| crystal | space group | system | method | remark | highest zone-center phonon frequency [cm-1] | observed |
|---|---|---|---|---|---|---|
| rock-salt NaCl | - | at 6 GPa | DFT (LDA) | without LO-TO splitting | 254 | NaCl (Fm-3m): highest zone-centre phonon 164 cm⁻¹ (film, far-infrared transmission) |
| Al1 Mo1 Ti1 W1 | F-43m | - | EAM (force field) | without LO-TO splitting | 282 | - |
| B2 In1 N2 P1 | P3m1 | - | PET-OMat-S (machine-learned potential) | without LO-TO splitting | 1177 | - |
| Cd1 Hg1 Se1 Te1 | Pmm2 | - | PET-OMAD-S (machine-learned potential) | without LO-TO splitting | 169 | - |
| La1 O8 Si2 Ta1 | I-4m2 | - | DFT (PBE) | without LO-TO splitting | 1008 | - |
| Cs2TeO3 | P321 | - | DFT (r2SCAN) | without LO-TO splitting | 764 | - |
| As1 Au1 Ga1 P1 | P3m1 | - | DFT (PBEsol) | without LO-TO splitting | 334 | - |
| magnesite (MgCO3) | R-3c | -1% biaxial strain in the (0001) plane | DFT (PBEsol) | without LO-TO splitting | 1457 | unstrained MgCO3 (R-3c): highest zone-centre phonon 1446 cm⁻¹ (single crystal, Raman) |
| CrB-type NbB | Cmcm | - | DFT (r2SCAN) | without LO-TO splitting | 604 | - |
| zinc-blende GaAs | F-43m | at 1 GPa | DFT (PBEsol) | without LO-TO splitting | 268 | GaAs (F-43m) at ambient pressure: highest zone-centre phonon 269 cm⁻¹ (far-infrared ellipsometry) |
| BiZrSbS5 | Cm | - | r2SCAN+rVV10 | without LO-TO splitting | 324 | - |
| IrCu2 | I4/mmm | - | PET-OMat-S (machine-learned potential) | without LO-TO splitting | 237 | - |
| ordered Ta0.5Nb0.5Mo | Cmm2 | - | DFT (PBEsol) | without LO-TO splitting | 245 | - |
| cubic Li3Bi | - | - | DFT (PBEsol) | without LO-TO splitting | 323 | - |
| Cd1 Hg1 S1 Se1 | R3m | - | DFT (LDA) | without LO-TO splitting | 265 | - |
| CsCl-type AuZn | - | +1% uniaxial strain along [111] | DFT (PBE) | without LO-TO splitting | 150 | - |
| white tin (Sn) | - | at 3 GPa | DFT (PBEsol) | without LO-TO splitting | 146 | Sn (beta-Sn, body-centred tetragonal, I41/amd) at ambient pressure: highest zone-centre phonon 125.1 cm⁻¹ (300 K, Raman scattering) |
| rock-salt TiN | Fm-3m | -3.6% uniaxial strain along [110] | DFT (PBEsol) | without LO-TO splitting | 576 | - |
| Co2 Fe1 Pd1 | P4mm | - | DFT (PBE) | without LO-TO splitting | 266 | - |
| sphalerite-type CdTe | - | - | DFT (PBEsol) | without LO-TO splitting | 142 | highest zone-centre phonon 141 cm⁻¹ (Raman scattering) |
| C1 N2 Nb1 Ti2 | I4/mmm | - | DFT (PBEsol) | without LO-TO splitting | 658 | - |
| Al1 Ta2 Ti1 | P4/mmm | - | PET-OMAD-S (machine-learned potential) | without LO-TO splitting | 294 | - |
| ordered Sn0.25Si0.75 | R3m | - | DFT (PBE) | without LO-TO splitting | 459 | - |
| Au1 In1 Pd2 | P3m1 | - | DFT (PBEsol) | without LO-TO splitting | 212 | - |
| Ce1 Pd1 Sn1 | F-43m | - | DFT (PBEsol) | without LO-TO splitting | 145 | - |
| Cd1 Y1 | Pm-3m | - | DFT (PBEsol) | without LO-TO splitting | 130 | - |
| Cs2TlAlF6 | Fm-3m | - | DFT (r2SCAN) | without LO-TO splitting | 538 | - |
| ordered In0.5Ga0.5Sb | P3m1 | -3% biaxial strain in the (10-10) plane, other dimensions held | DFT (PBEsol) | without LO-TO splitting | 220 | - |
| Cs1 Cu1 F4 | I4/mcm | - | r2SCAN+rVV10 | without LO-TO splitting | 679 | - |
| B2 MgAg | - | at 5 GPa | DFT (LDA) | without LO-TO splitting | 239 | - |
| Ir1 Ru1 | P4/mmm | on the lattice of NbIr | PET-OMAD-S (machine-learned potential) | without LO-TO splitting | 114 | - |
| CuIn3Ir2S8 | Imm2 | - | DFT (r2SCAN) | without LO-TO splitting | 392 | - |